Calculated properties

When Zr on Lu's site in Lu2Mo3O12 (Pbcn) (in the growth that favours it most) is calculated with r²SCAN with HSE06 band edges (remark: further charges may be stable), the E<sub>f</sub>(q = +1, E<sub>F</sub> = E<sub>VBM</sub>) is -3.36 eV and the E<sub>f</sub>(q = 0, E<sub>F</sub> = E<sub>VBM</sub>) is 1.30 eV. When YPd<sub>6</sub>Ge (P4/mmm) is calculated with DFT-r2SCAN, the maximum ρλ over the transport axes is 24.7 ×10⁻¹⁶ Ω m². We ran DFT-r2SCAN on YTiPO (P4/nmm) and found that its density of states within about 0.2 eV of the Fermi energy is 0.413 states/eV per atom. We ran DFT-r2SCAN on LiGdCr<sub>2</sub>O<sub>8</sub> (I-4m2) and found that its Gd 5d orbital occupancy per atom is 1.1, its centroid of the occupied Gd 5d PDOS (E<sub>VBM</sub> = 0) is -2.81 eV, its Gd 4f orbital occupancy per atom is 7.1, its centroid of the occupied Gd 4f PDOS (E<sub>VBM</sub> = 0) is -2.03 eV, its Cr 3d orbital occupancy per atom is 3.9 and its centroid of the occupied Cr 3d PDOS (E<sub>VBM</sub> = 0) is -3.69 eV. We ran DFT-r2SCAN on brannerite-type thorium titanate and found that its energy separation ΔE to the next valence band is 0.16 eV. When Mn<sub>5</sub>GaS<sub>8</sub> (F-43m) is calculated with DFT-r2SCAN, the ratio of absorption cross-section to particle volume for a small sphere suspended in water at wavelengths of 400 to 700 nm is 11 μm²/μm³ and the ratio of absorption cross-section to particle volume for a small sphere suspended in water at wavelengths of 700 to 1350 nm is 11 μm²/μm³. We ran DFT-HSE06 on H<sub>3</sub>PO<sub>3</sub> (Pna2<sub>1</sub>) and found that its theoretical bandgap is 9.03 eV. We ran r²SCAN+rVV10 on a cubic MgS (100)/orthorhombic Cs<sub>2</sub>Se<sub>3</sub> (010) junction and found that its ideal work of separation (W<sub>sep</sub>) is 0.353 J m⁻², its minimum distance across the interface d<sub>min</sub> is 2.85 Å and its interface dipole (ID) is 1.93 eV. When CdZn<sub>3</sub>Se<sub>4</sub> (I-42m) is calculated with DFT-HSE06, the theoretical bandgap is 2.11 eV. When CdZn3Se4 (alloy, F-43m) is measured, the band gap is 2.46 eV (film, 15 K, photoluminescence). When Ta<sub>2</sub>TiSi<sub>3</sub>C<sub>6</sub> (P3m1) is calculated with PET-OMat-S (machine-learned potential) (remark: without LO-TO splitting), the top zone-centre optical mode is 758 cm-1. We ran rev-vdW-DF2 on WTiS<sub>2</sub>Se<sub>2</sub> (P-6m2) and found that its V/N is 19.7 Å³ per atom. We ran r²SCAN+rVV10 on the (100) face of TlBi<sub>2</sub>Cl<sub>7</sub> (P-1) (outermost layer Cl, subsurface Tl and Cl, from the bulk band edges) and found that its CBM depth below vacuum is 3.48 eV. We ran r²SCAN+U on Li<sub>4</sub>CoPdO<sub>6</sub> (C2) and found that its ΔH<sub>f</sub> is -1.59 eV/atom. When La<sub>2</sub>Ni<sub>2</sub>Ge<sub>2</sub>C (C2/m) is calculated with DFT-r2SCAN, the principal component of the electric field gradient at the carbon site is -1.88 ×10²¹ V/m² and the asymmetry parameter of the electric field gradient at C is 0.34. We ran r²SCAN+rVV10 on Ca<sub>4</sub>Cu<sub>3</sub>Sb<sub>8</sub> (P-4m2) and found that its ratio of absorption cross-section to particle volume for a small sphere suspended in water at wavelengths of 400 to 700 nm is 28 μm²/μm³ and its ratio of absorption cross-section to particle volume for a small sphere suspended in water at wavelengths of 700 to 1350 nm is 5.5 μm²/μm³. We ran the Boltzmann equation for a metal (on r²SCAN's electron-phonon coupling, with PBEsol's spin-orbit correction) on RhSn (P-62m) (spin-orbit: if heavy) and found that its resistivity due to phonon scattering at 300 K, calculated with the r2SCAN functional and any correction for spin-orbit interaction is 6.30 μΩ·cm, its ρ<sub>ph</sub>(300 K) along the best-conducting direction (r2SCAN, SOC-corrected where applicable) is 2.31 μΩ·cm, its ratio of worst-direction to best-direction resistivity in r2SCAN, after any SOC correction is 20.14, its electronic mean free path ℓ at T = 300 K from r²SCAN, with any spin–orbit coupling correction included is 25.5 nm, its Drude scattering time τ at 300 K is 27.7 fs and its r2SCAN square-wire resistivity ρ (w = 8 nm, T = 300 K, any SOC correction included) is 4.7 μΩ·cm. We ran DFT-r2SCAN on diffusion of interstitial Mo in corundum aluminum oxide (R-3c) (q=+3, unpaired electrons: 3) (remark: 1 of the search's elastic bands or relaxations gave no result, which could hide a lower path) and found that its ΔE<sub>m</sub> ([0 0 1] direction) is 3.73 eV and its three-dimensional diffusion barrier (upper limit) is 4.14 eV. When an interstitial Fe atom in Ag<sub>2</sub>MgGeO<sub>4</sub> (I-4) is calculated with the study of a defect (r²SCAN, against HSE06's band edges), the E<sub>form</sub> (mid-gap Fermi level, growth conditions favoring the defect) is 3.81 eV and the energy to form the interstitial from its elemental reservoir at a mid-gap Fermi level is 0.07 eV. We ran r²SCAN+rVV10 on C15H13Br2MnN3 (P-1) and found that its avg. Bader vol. (N) is 12.9 Å³, its avg. Bader vol. (H) is 5.9 Å³, its avg. Bader vol. (Mn) is 11.6 Å³, its avg. Bader vol. (C) is 10.4 Å³ and its avg. Bader vol. (Br) is 39.3 Å³. We ran DFT-r2SCAN on Ca<sub>3</sub>Cu<sub>4</sub> (Cmcm) and found that its imaginary dielectric function ε<sub>2</sub> (interband only) at 3 eV is 5.1 and its imaginary dielectric function ε<sub>2</sub> (interband only) at 5 eV is 3.5. We ran DFT-r2SCAN on LaCoSi (P2<sub>1</sub>/c) and found that its bulk modulus is 76 GPa. When the ScAu/3C-SiC (001) contact is calculated with r²SCAN with HSE06 band edges (remark: this method failed its lab check), the Schottky barrier height for electrons is 0.12 eV and the Schottky barrier height for holes is 2.10 eV. We ran DFT-r2SCAN on La<sub>2</sub>Y<sub>2</sub>Mg<sub>2</sub>AlGa (P4mm) (1 + 1 superlattice) and found that its density of states within about 0.4 eV of the Fermi energy is 0.697 states/eV per atom. We ran DFT-r2SCAN on Y2MgSi2 (P4/mbm) and found that its avg. Bader vol. (Y) is 17.1 Å³, its avg. Bader vol. (Mg) is 12.6 Å³ and its avg. Bader vol. (Si) is 31.0 Å³.